Calculated properties

rhombohedral TlAsSe₂ (space group #160) was studied in AFQMC, where its cohesive energy equals 2.855 eV/atom. monoclinic Y₂AgP₂O (space group #12) was studied in r²SCAN, where its C11 equals 122 GPa, its C12 equals 59.2 GPa, its C13 equals 50.7 GPa, its C22 equals 180 GPa, its C23 equals 74.6 GPa and its C33 equals 217 GPa. Within r²SCAN, monoclinic CuAuSe₂S₂ (space group #11) is found to have a 3p-projected electron count per S site in the occupied bands of 4.5 and an occupied S 3p band center relative to the valence band maximum of -4.00 eV. P on S's site in HfS2 (space group P63/mmc) was studied in r²SCAN+rVV10 with HSE06 band edges, where its number of singly occupied orbitals in the +1 charge state equals 0.00, its number of singly occupied orbitals in the 0 charge state equals 1 and its number of singly occupied orbitals in the -1 charge state equals 0.00. monoclinic PbSnSSe (space group #8) was studied in r²SCAN, where its calculated bandgap equals 1.1 eV. tetragonal La₉AlSn₂ (space group #123) was studied in MS-B86bl, where its density of states within about 0.4 eV of the Fermi energy equals 1.163 states/eV per atom. Within mTASK, GaAl2B2Sb5 (space group R3m) (R3m order with 20% unlike pairs) is found to have a calculated bandgap of 0.0 eV. hexagonal Hf₄Al₃ (space group #191) was studied in optB88-vdW, where its cell volume per atom equals 19 Å3/atom. Li2BaGeTe4 (space group I-42m) was studied in r²SCAN+rVV10 shifted to the HSE06 gap, where its index of refraction at 589 nm for light polarized perpendicular to the c-axis equals 2.99 and its n (E ∥ c, λ = 589 nm) equals 2.89. Within rVV10, YbVO4 (space group I41/amd) is found to have a cell volume per atom of 13 Å3/atom. In the lab, it shows a volume of 12.87 Å³/atom (diffraction). orthorhombic Cu₂O(SO₄) (space group #58) was studied in r²SCAN, where its E_above_hull equals 60 meV atom⁻¹, its cohesive energy equals 4.17 eV/atom and its crystallographic density Dx equals 3.86 g/cm3. In experiments on Cu2O(SO4) (dolerophanite, C2/m), the density is 4.17 g/cm³ (specific gravity). triclinic C₂₄H₁₈N₆ (space group #2) (-1.2% biaxial strain in the (010) plane) was studied in r²SCAN+D3(BJ), where its cell volume per atom equals 10 Å3/atom. Experiment gives unstrained C24H18N6 (P-1) a volume of 10.20 Å³/atom (298 K, diffraction). CB electrons in orthorhombic Ag₂PdCl₄ (space group #64) was studied in r²SCAN + SOC (remark: The undoped crystal's own electrons and holes change the coefficient by 10 μV/K or more up to 10¹⁹ per cm³ at 900 K, and the second set's often at heavier doping and lower temperature too. Those values, of which some even have their sign reversed, hang on the gap, and on giving electrons and holes the same relaxation time. r2SCAN usually makes a gap too narrow. HSE06 gives these bands a gap of 2.32 eV), where its thermoelectric power at 300 K and a carrier density of 1e+18 cm⁻³ equals -689 μV K⁻¹, its thermoelectric power at 300 K and a carrier density of 1e+19 cm⁻³ equals -491 μV K⁻¹, its thermoelectric power at 300 K and a carrier density of 1e+20 cm⁻³ equals -297 μV K⁻¹ and its thermoelectric power at 300 K and a carrier density of 1e+21 cm⁻³ equals -122 μV K⁻¹. Within r²SCAN, cubic CaY₂O₄ (space group #227) (at 300 K) is found to have a heat-carrier mean free path (median) of 130 nm, a median vg of heat-carrying phonons of 3.5 km s⁻¹ and a median heat-carrier lifetime of 34 ps. Within r²SCAN, GaAl2P3 (space group I-4m2) (-1.2% uniaxial strain along [001]) is found to have a mean transverse normal strain of 0.391 %. Within r²SCAN, MoMn2GaN (space group P4/mmm) is found to have a logarithmic volume derivative of the magnetic moment of 1.11 and a bulk modulus of 155 GPa. Within r²SCAN, Ba(OH)Br (space group Pnma) is found to have a position of the strongest infrared absorption band of 444 cm⁻¹, an absolute infrared intensity of the most intense band of 329 km/mol, a ΣI_IR of 1091 km/mol and a highest infrared-active longitudinal optical mode frequency of 3789 cm⁻¹. rhombohedral RaSrSTe (space group #160) was studied in r²SCAN, where its single-crystal elastic constant C13 equals 26.58 GPa, its single-crystal elastic constant C33 equals 61.43 GPa, its single-crystal elastic constant C44 equals 29.48 GPa, its νH equals 0.255, its polycrystalline longitudinal sound velocity equals 3.526 km s⁻¹ and its vt (polycrystal) equals 2.021 km s⁻¹. Within PBEsol + SOC, CaMg2Au (space group Cmcm) is found to have a ħω_max of 32 meV. Within r²SCAN+rVV10 with HSE06 band edges, a Zr-for-Pr substitution (Zr_{Pr}) in cubic NaPrTe₂ (space group #227) (remark: further charges may be stable; 4f levels left out) is found to have a (+/0) defect level above the top of the valence band of 1.36 eV and a (+/0) defect level below the bottom of the conduction band of 0.26 eV. Within r²SCAN with HSE06 band edges, a N-for-O substitution (N_{O}) in antiperovskite Na₃OCl is found to have a number of singly occupied orbitals in the +1 charge state of 2, a number of singly occupied orbitals in the 0 charge state of 1 and a number of singly occupied orbitals in the -1 charge state of 0.00. A Ca-for-Ba substitution (Ca_{Ba}) in orthorhombic BaZn₂ (space group #74) (1 in 8) was studied in WC (remark: doubtful: it includes the strain energy of another functional's geometry), where its energy of substitution equals -0.6 eV. Cs2RbNbBr8 (space group P2/m) was studied in r²SCAN+rVV10, where its dNN(Nb–Br) equals 2.50 angstrom, its dNN(Cs–Br) equals 3.40 angstrom and its dNN(Rb–Br) equals 3.56 angstrom. A freestanding sheet of CuCl₂ (-2.4% uniaxial strain in its plane, at right angles to a shortest lattice vector) was studied in GGA-PBEsol, where its electron affinity equals 6.4 eV.